DFT results

FeAsP [Pmn21] | r2SCAN | nearest-neighbour Fe–P distance: 2.23 Å | nearest-neighbour Fe–As distance: 2.37 Å
Ta2Si [I4/mcm], +2.4% biaxial strain in the (110) plane | r2SCAN | N(E) within ~0.2 eV of E_F: 0.518 states/eV per atom | strain energy per atom: 23.60 meV per atom | average in-plane normal stress (+ tensile, − compressive): 9.383 GPa
Li4Hg [I4/m] | r2SCAN | real permittivity ε′ at 633 nm: -14 | optical dielectric constant (imaginary part, 633 nm): 5.0
SrPdGe3 [I4mm], cadmium on the palladium site (Cd_{Pd}), 1 in 5 | HSE06 | N(E) within ~0.4 eV of E_F: 0.263 states/eV per atom
ZrNbCN [P4/mmm] | HSE06 (remark: doubtful: it includes the strain energy of another functional's geometry) | ΔE_f: -1.24 eV per atom
B2 VRu [Pm-3m] | LDA | atomic volume: 12.8 Å³/atom; vs experimental value: volume 13.50 Å³/atom (diffraction)
GdScO3 [R-3] | r2SCAN | average net Bader charge per Gd atom: 2.12 e | average net Bader charge per Sc atom: 2.10 e | average net Bader charge per O atom: -1.40 e
Ca3LaSn4 [Pmm2] | MS2 | atomic volume: 30.9 Å³/atom
Y2Cu2GeSn [P3m1] | PBEsol (remark: without LO-TO splitting) | maximum zone-center phonon frequency (no LO-TO splitting): 215 cm-1
SrAgGaGe2 [I-4m2] | r2SCAN | atomic volume: 21.6 Å³/atom
W3MoSe4S4 [P-6m2] | r2SCAN and r2SCAN+rVV10 | ordinary index of refraction n_o (E ⊥ c): 3.790 | refractive index for light polarized along the c axis: 2.446
Ti2Nb5Ru [Pbam] | r2SCAN | ΔE_f: -0.14 eV per atom
Nd3CuSi3 [Imm2] | PBEsol | ΔE_f: -0.72 eV per atom
InNb6Te8 [P-6] | r2SCAN | nearest-neighbour Nb–Te distance: 2.79 Å | nearest-neighbour In–Te distance: 3.37 Å
Pnma Sb2Se3(100) on Pnma LaScO3(001) | r2SCAN+rVV10 | separation work: 0.60 J m-2 | minimum interfacial distance: 2.14 Å | interface dipole barrier: 0.52 eV
alpha-NiMoO4 [C2/m] | r2SCAN | atomic volume: 12.1 Å³/atom